* LiNiRhGe (F-43m): r²SCAN magnetic moment 0.00 μB per atom
* K2ZnOsO6 (Fm-3m): HSE06 computed band gap 2.13 eV
* CeIr2Si2 (I4/mmm): r²SCAN volumetric mass density 11.33 g/cm³, cohesive energy 6.64 eV atom⁻¹, electronic density of states at the Fermi level N(EF) 0.55 per eV per atom
* CsPtAg (P4/mmm): r²SCAN volumetric mass density 6.33 g/cm³, cohesive energy 2.52 eV atom⁻¹, electronic density of states at the Fermi level N(EF) 0.742 per eV per atom
* NaMnF3 (Pnma): r²SCAN+U+rVV10 volumetric mass density 3.61 g/cm³, decomposition energy (negative if stable) -8 meV/atom; vs experiment: density 3.48 g/cm³
* Ga4Al4As3Sb5 (P1), neutral vacant Ga site (site 2 of 4), 32-atom supercell, referenced to the pure elements: PET-MAD-S 1.6 (machine-learned potential) E_form 2.69 eV
* Si2ON2 (C2/c): r²SCAN computed band gap 5.81 eV
* Ti5AlC3H (P3m1): r²SCAN+rVV10 mean atomic volume 11.5 Å³ per atom
* AuAl2 (I4/mcm): r²SCAN volumetric mass density 8.04 g/cm³, decomposition energy (negative if stable) 308 meV/atom, cohesive energy 3.71 eV atom⁻¹, electronic density of states at the Fermi level N(EF) 0.33 per eV per atom; vs experiment: AuAl2 (C1, Fm-3m): density 7.5 g/cm³
* K2NaInP2 (Ibam): PBE formation energy per atom -0.45 eV atom⁻¹
* HgCl4 (I4/m): HSE06 computed minimum direct energy gap 1.08 eV
* Ni2Po2Br (R-3m): r²SCAN volumetric mass density 8.82 g/cm³, decomposition energy (negative if stable) 124 meV/atom, cohesive energy 3.13 eV atom⁻¹, electronic density of states at the Fermi level N(EF) 0.43 per eV per atom
* VAl2 (P6/mmm): PBEsol near-Fermi-level density of states (DOS, window half-width ≈ 0.2 eV) 0.929 states/eV per atom, mean carrier speed at the Fermi energy 2.409 10⁵ m/s, directionally averaged bare plasma frequency 3.716 eV, in-plane Drude plasma frequency 3.677 eV, Drude plasma frequency for light polarized along c 3.792 eV, ρ0λ averaged over transport directions 11.22 10⁻¹⁶ Ω m²
* RuClF4 (C2/m): r²SCAN+rVV10 mean atomic volume 15.5 Å³ per atom
* RbKSe2 (P-62m), gap: HSE06, wavelength: 480, thickness: 500: HSE06 (with PBE's spin-orbit coupling added) computed difference between the minimum direct and fundamental band gaps including spin–orbit coupling 0.37 eV
* In3AsSe3 (Amm2): r²SCAN volumetric mass density 5.19 g/cm³, decomposition energy (negative if stable) 9 meV/atom, cohesive energy 3.12 eV atom⁻¹
* GeF2 (Cmc21): DD-r²SCANH with spin-orbit coupling computed band gap 7.63 eV
* NaCuZrSe3 (Cmcm): a calculation of effective masses (r²SCAN on HSE06's structure, without spin-orbit coupling) mean hole effective mass mh* 0.48 m₀, electron DOS mass 1.45 m₀, smallest principal value of the conduction-band effective mass tensor 0.25 m₀, largest principal value of the conduction-band effective mass tensor 5.23 m₀, energy separation to the next conduction band at the CBM 0.14 eV, valence-band DOS effective mass 1.26 m₀
* Na2TiIrO6 (P21/c): r²SCAN+U volumetric mass density 5.85 g/cm³, electronic density of states at the Fermi level N(EF) 0.124 per eV per atom
* SrMgTiO4 (P21/m): r²SCAN magnetic moment 0.00 μB per atom
* Cs2AgNbSe4 (Fddd): r²SCAN+rVV10 mean atomic volume 34.5 Å³ per atom; vs experiment: volume 34.89 Å³/atom (diffraction)
* rutile MoO2: PBE computed band gap 0.00 eV
* hcp Sc (P63/mmc), -4.5% strain applied along the [0001] axis: PBE (ρλ)_ab 13.50 10⁻¹⁶ Ω m², out-of-plane (c-axis) ρλ product 4.861 10⁻¹⁶ Ω m², energy relative to the unstrained structure 15.26 meV/atom, axial stress under uniaxial loading (tensile positive) -4.585 GPa
* InGePN4 (I-4): r²SCAN volumetric mass density 5.25 g/cm³, cohesive energy 4.36 eV atom⁻¹
* MnF2 (Pa-3): r²SCAN+U formation energy per atom -2.94 eV atom⁻¹; vs experiment: MnF2 (P42/mnm): formation enthalpy -2.748 eV/atom (298 K)
* BAsO4 (C2221): HSE06 computed minimum direct energy gap 6.48 eV, volumetric mass density 3.66 g/cm³, decomposition energy (negative if stable) 22 meV/atom; vs experiment: BAsO4 (tetragonal, I-4): density 3.64 g/cm³ (298 K)
* Si4BC5 (I-4): r²SCAN formation energy per atom -0.06 eV atom⁻¹
* MnOF (Pnma), two-dimensional (2D) nanosheet, number of layers: 2: rev-vdW-DF2 cleaving energy 0.33 J/m^2
* GaAlN2 (R3m), biaxial ε∥ = +1.6%, (0001) plane: r²SCAN reciprocal of the direction-averaged inverse hole effective mass 0.500 m₀, energy relative to the unstrained structure 8.181 meV/atom, mean biaxial stress (tension positive) 7.514 GPa
* SrInC6Se2 (P3): r²SCAN+rVV10 magnetic moment 0.00 μB per atom
* rutile NbO2 (P42/mnm): r²SCAN minimum plasma energy over polarizations 3.07 eV, solar absorptance αs (flat surface) 56 %
* K2BaSnS4 (Cm): r²SCAN+rVV10 maximum electromechanical coupling coefficient k_t² 10.7 %, maximum longitudinal piezoelectric coefficient d33 35.6 pC/N, e33,max 0.57 C/m², maximum effective transverse piezoelectric coefficient e31,f 0.84 C/m², maximum longitudinal piezoelectric voltage coefficient 361.2 mV m/N, max. harvester FoM e31,f²/ε 7.7 GPa